DFT results

compound & space group & case & functional & remark & result & experiment \\
\hline
delta-Ce11O20 & - & - & r2SCAN+U & - & cell volume per atom 15 Å³/atom & volume 14.75 Å³/atom (diffraction) \\
glaserite-type V2ScK3O8 & - & - & r2SCAN & has imaginary modes & wavenumber of the most imaginary phonon mode -37 cm⁻¹; highest phonon frequency ω_max 1011 cm⁻¹; maximum longitudinal phonon frequency at the Gamma point 1011 cm⁻¹ & - \\
HgGeI2 & R3m, rhombohedral & - & r2SCAN+rVV10 & - & distance to the convex hull 113 meV atom⁻¹; crystal binding energy relative to isolated atoms 2.08 eV per atom; crystallographic density Dx 6.11 g/cm3; energy of formation including the spin-orbit interaction -0.119 eV per atom & - \\
Ga2Cd3HgY3 & P-62m, hexagonal & - & r2SCAN & - & absolute value of the nuclear quadrupole coupling constant of gallium 25.6 MHz; highest Ga NQR frequency 12.8 MHz & - \\
ZnCaSrSi3 & Fmmm, orthorhombic & - & r2SCAN & - & lightness in the CIE L*a*b* color space 62; CIELAB a* 2; CIELAB yellow-blue coordinate b* -16; C* value in CIELAB color space 16 & - \\
CsCa(N3)3·H2O & P-1, triclinic & V_N center, 2i position, fractional coordinates 0.04, 0.82, 0.45 & DD-RSH-CAM & - & ε(+1/0) − Ev 4.93 eV; Ec − ε(+1/0) 2.71 eV; ε(0/-1) − Ev 6.07 eV; Ec − ε(0/-1) 1.57 eV; ε(-1/-2) − Ev 7.04 eV; Ec − ε(-1/-2) 0.60 eV & - \\
In8Ag4Ca & I4/mmm, tetragonal & - & r2SCAN & - & cell volume per atom 23 Å³/atom & - \\
KRbS & Pnma, orthorhombic & - & r2SCAN & - & calculated Eg 2.9 eV & - \\